Simulation summary

We ran r2SCAN+rVV10 on SiPI (space group #29) and found that its calculated E_gap is 2.35 eV.
Experiment gives FeAl (Pm-3m) an ordered moment of 0 μB (for Fe). We ran r²SCAN on FeAl (space group P21/m) and found that its largest atomic magnetic moment is 2.53 μ_B, its volume magnetization μ0M is 0.00 T, its spin polarization ratio at the Fermi energy (absolute value) is 0.00 % and its magnetic energy difference ΔE = E_other − EFM (lowest-energy other order) is -19 meV per magnetic atom.
We ran r²SCAN on the 119Sn Mössbauer spectrum of BaPd₂SnAs (space group #139) and found that its chemical isomer shift of tin relative to SnO₂ or CaSnO₃ is 1.92 mm/s, its quadrupole splitting ΔEQ of Sn is 1.26 mm/s, its main component Vzz of the EFG tensor at Sn is -15.2 ×10²¹ V/m² and its (Vxx − Vyy)/Vzz at the Sn site is 0.00.
When NbRh₄Pt₂ (space group #1) is calculated with r²SCAN, the calculated Eg (with SOC) is 0.00 eV.
We ran r²SCAN on La₂ZnPdO₆ (space group #14) and found that its C46 is -4.8 GPa.
We ran r²SCAN on Mg₃Ag₃Ga₈ (space group #71) and found that its volume is 18.0 Å^3/atom.
We ran HSE06 with spin–orbit coupling on holes in sodium tetrathioantimonate (space group #217) and found that its maximum PF/τ at 300 K is 13 ×10¹⁰ W/(m K² s), its maximum PF/τ at 600 K is 34 ×10¹⁰ W/(m K² s) and its maximum PF/τ at 900 K is 53 ×10¹⁰ W/(m K² s).
When lithium dihydrogen phosphite (space group #33) is calculated with r²SCAN, the enthalpy of formation is -1.77 eV per atom.
We ran r2SCAN+U on Bi₂FeSnO₆ (space group #14) and found that its mean local plus induced spin moment per Fe atom is 4 μ_B.
We ran r²SCAN on Ga₅N₂PSb₂ (space group #160) (under 5 GPa pressure) and found that its volume is 18.5 Å^3/atom.
When Np₂AmO₆ (space group #164) is calculated with r2SCAN+U, the volume magnetization μ0M is 1.07 T and the spin polarisation P(EF) is 100 %.
We ran r2SCAN+rVV10 on PaOBr₂ (space group #160) and found that its Pa–O nearest-neighbor distance is 2.21 Å and its Pa–Br nearest-neighbor distance is 3.08 Å.
We ran r2SCAN+rVV10 on MnBr2Cl (space group Ama2) and found that its enthalpy of formation is -1.20 eV per atom.
When a random alloy of ZnSi(As₁₋ₓPₓ)₂ (x = 0.625) (space group #122) is calculated with HSE, the calculated Eg (with SOC) is 1.79 eV and the calculated band gap bowing parameter is 0.36 eV.
When CaPb(CO₃)₂ (space group #148) is calculated with r²SCAN, the C–O nearest-neighbor distance is 1.29 Å, the Ca–O nearest-neighbor distance is 2.33 Å and the Pb–O nearest-neighbor distance is 2.59 Å.
When holes in perovskite lanthanum yttriate is calculated with r2SCAN with spin–orbit coupling, the maximum PF/τ at 300 K is 19 ×10¹⁰ W/(m K² s), the maximum PF/τ at 600 K is 24 ×10¹⁰ W/(m K² s) and the maximum PF/τ at 900 K is 24 ×10¹⁰ W/(m K² s).